crystal  space group  case  method  remark  result  experiment
hexagonal BaGaBO3F2  P6_3/m  substitutional Mg impurity at the Ga site, under the most favorable growth conditions for the defect  r2SCAN with HSE06 band edges  further charges may be stable  formation energy with Fermi level at valence band top (charge 0) 1.60 eV; formation energy with Fermi level at valence band top (charge -1) 3.73 eV  -
monoclinic ordered AlSb0.375P0.625  C2  -  HSE12s  doubtful: it includes the strain energy of another functional's geometry  energy of mixing from AlP and AlSb in the P42/mnm structure 74.61 meV/atom  -
tetragonal VMg2O4  I4_1/amd  -  r2SCAN+U  -  energy of formation -2.79 eV/atom  -
trigonal In2Bi4S9  P-3c1  H in an interstitial position, under the most favorable growth conditions for the defect  r2SCAN+rVV10 with HSE06 band edges  -  formation energy with Fermi level at valence band top (charge +1) 0.19 eV; formation energy with Fermi level at valence band top (charge -1) 2.25 eV  -
orthorhombic In2Eu3P4  Pnnm  -  BEEF-vdW  -  volume 26.1 Å³/atom  volume 25.59 Å³/atom (90 K, diffraction)
aluminate sodalite Al6Ca4O12Te  -  -  DD-RSH-CAM with spin-orbit coupling  -  calculated band gap 5.53 eV  -
Ba3Si2As4  C2/c  at 600 K  r2SCAN+rVV10  -  frequency below which heat is carried (50%) 31 cm-1; frequency below which heat is carried (90%) 96 cm-1  -
ScAl3(100)/AgAlS2(101)  -  -  r2SCAN+rVV10  -  shortest distance across 2.31 Å; interface dipole -0.32 eV  -
a-Ge32Te68  -  -  r2SCAN+rVV10  a learned potential made the glass  harmonic heat capacity (100 K) 0.181 J/(g K); harmonic heat capacity (150 K) 0.203 J/(g K); harmonic heat capacity (200 K) 0.213 J/(g K); harmonic heat capacity (250 K) 0.217 J/(g K); harmonic heat capacity (300 K) 0.220 J/(g K); harmonic heat capacity (400 K) 0.223 J/(g K)  -
cubic BN  -  substitutional O impurity at the N site paired with a B vacancy defect  HSE06  v_B(-3) may not be converged  binding energy (positive if they attract) (O_N(+1) + v_B(-3) → O_N–v_B(-2)) 4.15 eV  -
LaLu2Zn  P4mm  on the lattice of LaSc2Zn  LDA  -  calculated band gap 0.00 eV  -
monoclinic PtCs4O4  C2/m  -1.5% (001) biaxial strain  r2SCAN  -  volume 23.9 Å³/atom  -
tetragonal MoO3  P4/nmm  -  r2SCAN+SOC  -  r2SCAN gap with the coupling 0.11 eV  MoO3 (orthorhombic alpha-MoO3, Pnma): band gap 3.2 eV
rhombohedral Ti5CN4  R-3m  neutral C vacancy defect, carbon chemical potential at its upper limit  r2SCAN  -  unrelaxed formation energy 1.83 eV; change of net moment 0.0 μB  -
monoclinic IrCa3O6  P2_1/c  -  r2SCAN  without LO-TO splitting  top optical phonon 742 cm-1  -
tetragonal ordered SnS0.2Se0.6Te0.2  I4mm  uniaxial [001] strain of +2%  HSE06  -  lattice constant a 4.270 Å; lattice constant c 31.30 Å; density 5.762 g/cm³; mean distance to the nearest neighbour 2.827 Å; shortest distance from Te to its first shell of neighbours 3.063 Å; longest distance from Te to its first shell of neighbours 3.456 Å  -
orthorhombic Bi3Pt2Sr3  Cmcm  -  r2SCAN+rVV10  -  absorption of a small sphere in water (400 to 700 nm) 15 μm²/μm³; absorption of a small sphere in water (700 to 1350 nm) 6.5 μm²/μm³  -
cubic Na3AsS3  P2_13  H in an interstitial position  r2SCAN with HSE06 band edges  -  zero phonon line (electron capture at charge +1) 1.73 eV; classical barrier to nonradiative capture (electron capture at charge +1) 0.04 eV  -
Zr7C3N4  C2/m  neutral Zr vacancy (site 1 of 4), 42-atom cell, from the pure elements  r2SCAN+SOC  -  defect formation energy 5.91 eV  -
CaSn2S3  P-3m1  -  HSE06  -  lowest optical phonon at the zone centre (negative if imaginary) 14.25 cm⁻¹  -
rhombohedral Mg2PSe  R3m  -  r2SCAN+SOC  -  valence spin splitting 0.00 meV; conduction spin splitting 0.00 meV  -
LaCd9Zn2  I41/amd  -  r2SCAN  -  density 8.34 g/cm³; energy above competing phases 47 meV/atom; cohesive energy 1.55 eV/atom; states at Fermi level 0.31 per eV per atom  -
Ta6O13(TeO3)2  P63/m  self-trapped electron  r2SCAN+rVV10  -  trapping energy 0.03 eV; level below conduction band 0.57 eV; distortion energy 0.54 eV  -
tetragonal BeZn3S4  I-42m  electron trapped by its own lattice distortion  r2SCAN  no self-trapped carrier was found  trapping energy 0.00 eV  -
Rb3Be2F8  R-3m  -  r2SCAN  -  states at the Fermi level per eV per atom of its element (F 2p) 1.62  -
orthorhombic K2Te3  Pnma  substitutional As impurity at the Te site, 4c position, (x, y, z) = (0.38, 0.25, 0.19)  r2SCAN+rVV10 with HSE06 band edges  further charges may be stable  zero phonon line (hole capture at charge -1) 0.93 eV; relaxation energy (hole capture at charge -1) 0.25 eV; mean phonon energy (hole capture at charge -1) 15 meV; lower bound on the Huang Rhys factor (hole capture at charge -1) 16.3; classical barrier to nonradiative capture (hole capture at charge -1) 0.47 eV; emission peak if radiative (hole capture at charge -1) 0.68 eV  -
Sc3Ru3AlGe2  P-62m  -  r2SCAN  -  mean Bader basin volume (Sc) 10.2 Å³; mean Bader basin volume (Ru) 22.5 Å³; mean Bader basin volume (Al) 6.3 Å³; mean Bader basin volume (Ge) 19.9 Å³  -
tetragonal Al2Sr3O6  I4/mmm  -  PBEsol  -  lowest optical phonon at the zone centre (negative if imaginary) 98.66 cm⁻¹  -
tetragonal Al4CoRu3  I4/mmm  +1% (110) biaxial strain  MACE-MPA-0 (machine-learned potential)  -  energy relative to the unstrained cell 3.151 meV/atom; mean in-plane stress, positive in tension 3.809 GPa  -
trigonal Ir2GaO6  P321  -  r2SCAN  -  mean Bader charge (Ga) 2.03 e; mean Bader charge (Ir) 1.95 e; mean Bader charge (O) -0.99 e  -
orthorhombic NbAlCl8  Cmcm  -  r2SCAN+rVV10  -  energy above hull 20 meV/atom; cohesive energy 3.77 eV/atom; density 2.52 g/cm³  -
monoclinic NpCuLi2Se4  P2/m  -  HSE06  -  calculated gap of one spin 2.54 eV  -